Within r²SCAN, quasi-harmonic to first order, at constant pressure, with the electrons' part, if any, CdP2Sn chalcopyrite is found to have a heat capacity at constant pressure at 300 K by r2SCAN of 91.2 J/(mol K).

Within r²SCAN, quasi-harmonic to first order, at constant pressure, with the electrons' part, if any, BCo (Pnma) is found to have a heat capacity at constant pressure at 300 K by r2SCAN of 36.6 J/(mol K). Measurements on BCo (Pnma) find a heat capacity of 34.6 J/(mol K) (B27, 298 K).

C2Ga2Mo3Ta (P3m1) was studied in r²SCAN, quasi-harmonic to first order, at constant pressure, with the electrons' part, if any, where its heat capacity at constant pressure at 300 K by r2SCAN equals 172.8 J/(mol K).

Li3Pd2Be13 (P-6m2) was studied in r²SCAN, quasi-harmonic to first order, at constant pressure, with the electrons' part, if any, where its heat capacity at constant pressure at 300 K by r2SCAN equals 328 J/(mol K).

Within r²SCAN, quasi-harmonic to first order, at constant pressure, with the electrons' part, if any, coesite (O2Si) (C2/c) is found to have a heat capacity at constant pressure at 300 K by r2SCAN of 44.1 J/(mol K). Measurements on O2Si (C2/c) find a heat capacity of 45.45 J/(mol K) (298.15 K, evaluated compilation).

As2O7Zn2 (C2/c) was studied in r²SCAN, quasi-harmonic to first order, at constant pressure, with the electrons' part, if any, where its heat capacity at constant pressure at 300 K by r2SCAN equals 204 J/(mol K).

Al4Ho5 (P63/mcm) was studied in r²SCAN, quasi-harmonic to first order, at constant pressure, with the electrons' part, if any, where its heat capacity at constant pressure at 300 K by r2SCAN equals 222.3 J/(mol K).

Within r²SCAN, quasi-harmonic to first order, at constant pressure, with the electrons' part, if any, Al2FeSc6 (Fm-3m) is found to have a heat capacity at constant pressure at 300 K by r2SCAN of 221.4 J/(mol K).